Table 3. Ionization energy of some elements
Element	IE (kJ/mol)
rubidium	403
cesium	376
tungsten	759
tellurium	869
thorium	609
promethium	539